| formula | symmetry | theory | result | observed |
|---|---|---|---|---|
| Bi1 In8 Mg2 | P4/mmm | r²SCAN | cohesive energy 2.29 eV/atom; states at Fermi level 0.41 per eV per atom; unenhanced Sommerfeld coefficient 10.6 mJ/(mol K²); density 6.72 g/cm³; formation energy with spin-orbit coupling -0.025 eV/atom | - |
| In8 Sb1 | I4/mmm | r²SCAN | cohesive energy 2.39 eV/atom; states at Fermi level 0.46 per eV per atom; unenhanced Sommerfeld coefficient 9.81 mJ/(mol K²); density 7.13 g/cm³; formation energy with spin-orbit coupling 0.025 eV/atom | - |
| In7 Mg1 | Fm-3m | r²SCAN | cohesive energy 2.35 eV/atom; states at Fermi level 0.40 per eV per atom; unenhanced Sommerfeld coefficient 7.60 mJ/(mol K²); density 6.79 g/cm³ | - |
| Rh2 Sr1 Zn1 | R-3m | r²SCAN | cohesive energy 3.88 eV/atom; states at Fermi level 0.64 per eV per atom; unenhanced Sommerfeld coefficient 6.08 mJ/(mol K²); density 6.72 g/cm³ | - |
| Ce1 Cu1 Ge2 | Cmcm | r²SCAN | cohesive energy 4.53 eV/atom; states at Fermi level 0.42 per eV per atom; unenhanced Sommerfeld coefficient 3.92 mJ/(mol K²); density 7.40 g/cm³ | - |
| Ga1 In2 | I4/mcm | r²SCAN | cohesive energy 2.50 eV/atom; states at Fermi level 0.39 per eV per atom; unenhanced Sommerfeld coefficient 2.76 mJ/(mol K²); density 6.96 g/cm³ | - |
| In6 Sn1 | R-3 | r²SCAN | cohesive energy 2.50 eV/atom; states at Fermi level 0.43 per eV per atom; unenhanced Sommerfeld coefficient 7.07 mJ/(mol K²); density 7.12 g/cm³; formation energy with spin-orbit coupling 0.020 eV/atom | - |
| Mn4 Sn1 Ti5 | P4/mmm | r²SCAN | cohesive energy 4.09 eV/atom; states at Fermi level 0.93 per eV per atom; unenhanced Sommerfeld coefficient 22.0 mJ/(mol K²); density 6.10 g/cm³; formation energy with spin-orbit coupling -0.134 eV/atom | - |
| Mn4 Ta1 Ti1 | F-43m | r²SCAN | cohesive energy 4.33 eV/atom; states at Fermi level 0.88 per eV per atom; unenhanced Sommerfeld coefficient 12.48 mJ/(mol K²); density 9.14 g/cm³; formation energy with spin-orbit coupling -0.071 eV/atom | - |
| In7Sn | Fm-3m | r²SCAN | cohesive energy 2.48 eV/atom; states at Fermi level 0.46 per eV per atom; unenhanced Sommerfeld coefficient 8.64 mJ/(mol K²); density 7.28 g/cm³; formation energy with spin-orbit coupling 0.030 eV/atom | - |
| V1 Zn8 Zr3 | R3m | r²SCAN | cohesive energy 3.11 eV/atom; states at Fermi level 0.35 per eV per atom; unenhanced Sommerfeld coefficient 9.8 mJ/(mol K²); density 7.36 g/cm³ | - |
| CaBe2Ge2-type CeNi2As2 | - | r²SCAN | cohesive energy 4.71 eV/atom; states at Fermi level 0.63 per eV per atom; unenhanced Sommerfeld coefficient 7.40 mJ/(mol K²); density 8.17 g/cm³ | - |
| NiPd | Pmma | r²SCAN | cohesive energy 4.32 eV/atom; states at Fermi level 1.01 per eV per atom; unenhanced Sommerfeld coefficient 4.78 mJ/(mol K²); density 10.53 g/cm³ | - |
| In2 Mn1 Ti6 | P-62m | r²SCAN | cohesive energy 4.16 eV/atom; states at Fermi level 0.34 per eV per atom; unenhanced Sommerfeld coefficient 7.11 mJ/(mol K²); density 5.87 g/cm³ | - |
| CoIn6Sn2 | P-62m | r²SCAN | cohesive energy 2.78 eV/atom; states at Fermi level 0.39 per eV per atom; unenhanced Sommerfeld coefficient 8.37 mJ/(mol K²); density 7.61 g/cm³; formation energy with spin-orbit coupling 0.072 eV/atom | - |
| V3 Zn4 | P6_3/m | r²SCAN | cohesive energy 2.86 eV/atom; states at Fermi level 0.30 per eV per atom; unenhanced Sommerfeld coefficient 4.97 mJ/(mol K²); density 7.03 g/cm³ | - |
| Np1 S3 Tl3 | P2_1/m | r²SCAN+rVV10 | cohesive energy 4.04 eV/atom; states at Fermi level 0.15 per eV per atom; unenhanced Sommerfeld coefficient 2.45 mJ/(mol K²); density 7.73 g/cm³; formation energy with spin-orbit coupling -0.938 eV/atom | - |
| Au1 Ga2 Hf2 | P4/mbm | r²SCAN | cohesive energy 4.95 eV/atom; states at Fermi level 0.25 per eV per atom; unenhanced Sommerfeld coefficient 2.90 mJ/(mol K²); density 12.88 g/cm³; formation energy with spin-orbit coupling -0.597 eV/atom | - |
| Ce1 Na3 Se8 U3 | R-3m | r²SCAN+rVV10 | cohesive energy 4.80 eV/atom; states at Fermi level 0.42 per eV per atom; unenhanced Sommerfeld coefficient 14.7 mJ/(mol K²); density 6.15 g/cm³; formation energy with spin-orbit coupling -1.629 eV/atom | - |
| TiNbMnFe | F-43m | r²SCAN | cohesive energy 4.83 eV/atom; states at Fermi level 0.26 per eV per atom; unenhanced Sommerfeld coefficient 2.44 mJ/(mol K²); density 7.75 g/cm³ | - |
| As3 Sb1 | Pmm2 | r²SCAN | cohesive energy 2.74 eV/atom; states at Fermi level 0.08 per eV per atom; unenhanced Sommerfeld coefficient 0.76 mJ/(mol K²); density 5.90 g/cm³; formation energy with spin-orbit coupling 0.051 eV/atom | - |
| La1 Sb1 Se1 | Imm2 | r²SCAN+rVV10 | cohesive energy 5.00 eV/atom; states at Fermi level 0.06 per eV per atom; unenhanced Sommerfeld coefficient 0.39 mJ/(mol K²); density 6.73 g/cm³; formation energy with spin-orbit coupling -1.758 eV/atom | - |
| Ca1 Ga2 In6 | C2/m | r²SCAN | cohesive energy 2.59 eV/atom; states at Fermi level 0.37 per eV per atom; unenhanced Sommerfeld coefficient 7.83 mJ/(mol K²); density 6.46 g/cm³ | - |
| Ga1 In4 Sn2 | R-3m | r²SCAN | cohesive energy 2.63 eV/atom; states at Fermi level 0.45 per eV per atom; unenhanced Sommerfeld coefficient 7.49 mJ/(mol K²); density 6.66 g/cm³; formation energy with spin-orbit coupling 0.073 eV/atom | - |
| B2 Br3 C3 Ce6 | P2/m | r²SCAN | cohesive energy 5.55 eV/atom; states at Fermi level 0.46 per eV per atom; unenhanced Sommerfeld coefficient 15.1 mJ/(mol K²); density 6.14 g/cm³ | - |
| C4 Ni13 Yb4 | Cmmm | r²SCAN | cohesive energy 4.96 eV/atom; states at Fermi level 1.24 per eV per atom; unenhanced Sommerfeld coefficient 61.5 mJ/(mol K²); density 9.47 g/cm³; formation energy with spin-orbit coupling -0.263 eV/atom | - |
| Hf1 Mg1 Pt2 | Fm-3m | r²SCAN | cohesive energy 5.92 eV/atom; states at Fermi level 0.44 per eV per atom; unenhanced Sommerfeld coefficient 4.16 mJ/(mol K²); density 14.48 g/cm³; formation energy with spin-orbit coupling -1.032 eV/atom | - |
| MnGa4 | Im-3m | r²SCAN | cohesive energy 3.06 eV/atom; states at Fermi level 0.22 per eV per atom; unenhanced Sommerfeld coefficient 2.60 mJ/(mol K²); density 6.42 g/cm³ | Sommerfeld coefficient 9.15 mJ/(mol K²) (at low temperatures, by relaxation calorimetry, on several crystals glued together) |
| N8 Na4 Np1 Ta3 | R-3m | r²SCAN | cohesive energy 5.53 eV/atom; states at Fermi level 0.17 per eV per atom; unenhanced Sommerfeld coefficient 6.6 mJ/(mol K²); density 8.16 g/cm³; formation energy with spin-orbit coupling -1.108 eV/atom | - |
| Br1 Hg2 In1 | Cmcm | r²SCAN+rVV10 | cohesive energy 1.75 eV/atom; states at Fermi level 0.11 per eV per atom; unenhanced Sommerfeld coefficient 1.00 mJ/(mol K²); density 8.75 g/cm³; formation energy with spin-orbit coupling -0.328 eV/atom | - |
| Nb3 O8 V1 | Cm | r²SCAN | cohesive energy 6.66 eV/atom; states at Fermi level 0.19 per eV per atom; unenhanced Sommerfeld coefficient 5.3 mJ/(mol K²); density 4.80 g/cm³ | - |
| In | P63/mmc | r²SCAN | cohesive energy 2.39 eV/atom; states at Fermi level 0.39 per eV per atom; unenhanced Sommerfeld coefficient 0.92 mJ/(mol K²); density 7.25 g/cm³ | In (distorted fcc, I4/mmm): density 7.3 g/cm³; In (tetragonal, I4/mmm): cohesive energy 2.52 eV per atom, Sommerfeld coefficient 1.6 mJ/(mol K²) |